Heusler Pd2TiSn: theory against experiment

Lattice constant a. Calculations give 6.378 Å with GGA-PBEsol, 6.343 Å with revPBE+D3, 6.402 Å with r²SCANh, 6.301 Å with HSE06+D3, 6.418 Å with optB86b-vdW, 6.581 Å with BLYP, 6.425 Å with rev-vdW-DF2, 6.384 Å with PBE+D3, 6.469 Å with GGA-PBE, 6.406 Å with HSE, 6.381 Å with r²SCAN+D3, 6.418 Å with r²SCAN, 6.507 Å with revPBE and 6.321 Å with LDA. In the lab it is 6.335 Å (cubic MnCu2Al-type full Heusler, 300 K, powder XRD).